Simulation summary

r2SCAN meta-GGA gives WNi9Sb2 (P4/mmm) an electric field gradient V$_{zz}$ at W of 6.42 ×10²¹ V/m², a η of the EFG at W of 0.00, an electric field gradient V$_{zz}$ at Sb of 3.32 ×10²¹ V/m², a η of the EFG at Sb of 0.00, an unsigned quadrupole coupling constant (QCC) of Sb of 43.7 MHz and a highest Sb NQR frequency of 13.1 MHz.
r²SCAN+U gives BaNiF5 (Immm) an average on-site plus induced spin moment μ$_{s}$ per Ni of 1 μ_B.
HSE06 hybrid DFT predicts that Y2AlSi2 (Immm) (-0.5% biaxial strain in the (001) plane) has a volume of 20.1 Å³/atom. When unstrained Y2AlSi2 (Immm) is measured, the volume is 20.17 Å³/atom (diffraction).
r²SCAN with HSE06 band edges predicts that the S self-interstitial ($\mathrm{S_{i}}$) in calcium indium sulfide (CaIn$_{2}$S$_{4}$) (Cccm) (growth conditions giving the lowest defect formation energy) (remark: further charges may be stable) has a formation energy (charge -2, Fermi level at VBM) of 4.89 eV.
r2SCAN meta-GGA predicts that BaLaN4 (C2) has a reflection dip wavelength λ$_{dip}$ of 430 nm and a reflectivity at the dip wavelength of 24 %.
r2SCAN meta-GGA gives SnGaV$_{4}$C$_{2}$ (P-6m2) a DOS at the Fermi level (SOC included) of 0.59 per eV per atom.
r2SCAN meta-GGA predicts that Nd2Cu(SO4)2(TeO3)2 (P-1) (remark: 4f levels left out) has an energy above the convex hull of 0.0 meV/atom, a ρ of 5.01 g/cm^3, a total moment (4f moments not included) of 0.00 μB per formula unit and a formation energy per atom including spin-orbit coupling of -1.959 eV/atom.
r2SCAN meta-GGA predicts that ZnCu$_{2}$Ni (Pmm2) has a shear modulus of 64.3 GPa, an elastic modulus of 171 GPa, a Poisson coefficient of 0.33, a ρ of 9.03 g/cm^3, a modulus of hydrostatic compression of 165 GPa and a universal anisotropy of 1.6.
r2SCAN meta-GGA gives Au$_{4}$Pt$_{2}$Ca (I4/mmm) an avg. Im ε$_{inter}$ for λ from 800 to 2500 nm of 39.
r2SCAN meta-GGA predicts that La2GaSi3 (Pmm2) has a DOS at the Fermi level of 0.55 per eV per atom.
r2SCAN meta-GGA predicts that Rh$_{2}$Mg (Cm) has a plasma energy ħω_p of 4.44 eV, a root mean square (RMS) electron velocity on the Fermi surface of 3.66 ×10⁵ m/s, a bulk resistivity × electron mean free path of 10.5 ×10⁻¹⁶ Ω m², a lowest plasma frequency ω$_{p}$ of 2.92 eV, a largest intraband plasma frequency of 5.97 eV and a resistivity × MFP along the best axis of 6.56 ×10⁻¹⁶ Ω m².
r2SCAN meta-GGA predicts that Pt$_{2}$CaGe (Cmcm) has a volume-normalized absorption cross section of a small nanosphere in water (400–700 nm) of 18 μm²/μm³ and a volume-normalized absorption cross section of a small nanosphere in water (700–1350 nm) of 5.8 μm²/μm³.
r²SCAN+U+rVV10 gives Fe2O(SO4)2 (C2/m) a volume of 11.5 Å³/atom.
r²SCAN+rVV10 with HSE06 band edges predicts that a Rb$_{2}$S$_{3}$ (010)/Cu$_{2}$ZnSnS$_{4}$ (100) junction, fit 2 has a VBM of Rb$_{2}$S$_{3}$ relative to Cu$_{2}$ZnSnS$_{4}$ of -0.757 eV and a CBM of Rb$_{2}$S$_{3}$ relative to Cu$_{2}$ZnSnS$_{4}$ of 0.308 eV.
r2SCAN meta-GGA gives SnRh$_{5}$Mg$_{2}$P$_{2}$ (P4/mbm) a volume-normalized absorption cross section of a small nanosphere in water (400–700 nm) of 17 μm²/μm³ and a volume-normalized absorption cross section of a small nanosphere in water (700–1350 nm) of 5.7 μm²/μm³.
HISS gives cubic scandium nitride a volume of 11.2 Å³/atom. When ScN (Fm-3m) is measured, the volume is 10.94 Å³/atom (diffraction).
r2SCAN meta-GGA gives GaTaTiC (P-6m2) a DOS at the Fermi level (SOC included) of 0.30 per eV per atom.
r2SCAN meta-GGA gives Cu$_{2}$SrSiS$_{4}$ (I-42m) a first moment of the normalized strontium partial phonon density of states of 105 cm⁻¹, a first moment of the normalized copper partial phonon density of states of 90 cm⁻¹, a first moment of the normalized silicon partial phonon density of states of 395 cm⁻¹ and a first moment of the normalized sulfur partial phonon density of states of 253 cm⁻¹.
r²SCAN+U gives NpBaLi$_{2}$F$_{8}$ (C2) a per-atom electron population of the occupied Ba(5p) states of 5.9, an occupied Ba 5p band centre relative to the VBM of -10.03 eV, a per-atom electron population of the occupied Np(6d) states of 1.2, an occupied Np 6d band centre relative to the VBM of -4.23 eV, a per-atom electron population of the occupied Np(5f) states of 3.5 and an occupied Np 5f band centre relative to the VBM of -0.84 eV.
r²SCAN+rVV10 with HSE06 band edges predicts that a MoO$_{3}$ (100)/K$_{2}$O (111) junction has a VBM of MoO$_{3}$ relative to K$_{2}$O of -2.34 eV and a CBM of MoO$_{3}$ relative to K$_{2}$O of -2.35 eV.
r²SCAN+rVV10 predicts that MgAu (110) on bcc W (110) has an ideal work of separation of 3.50 J m-2, a minimum distance across the interface d$_{min}$ of 2.79 Å and a Φ(MgAu) − Φ(W) of -0.78 eV.
r2SCAN meta-GGA predicts that Rh$_{2}$HfEu (P4/mmm) has an unscreened free-carrier plasma energy ħω_p of 3.67 eV, a lowest principal unscreened plasma frequency of 3.46 eV, a lowest-energy plasmon of 11.50 eV, a quasi-static Q$_{LSPR}$ (−ε$_{1}$/ε$_{2}$) at 633 nm of 0.23, a solar absorptance of an opaque sample of 41 % and a visible transmittance T$_{vis}$ at a film thickness of 10 nm of 34 %.
r2SCAN meta-GGA predicts that GaInSr$_{2}$S$_{5}$ (Cmc2$_{1}$) has a bulk modulus K of 50 GPa.
r2SCAN meta-GGA gives AlMn$_{2}$TiC$_{2}$ (P6$_{3}$/mmc) a ρ of 5.28 g/cm^3.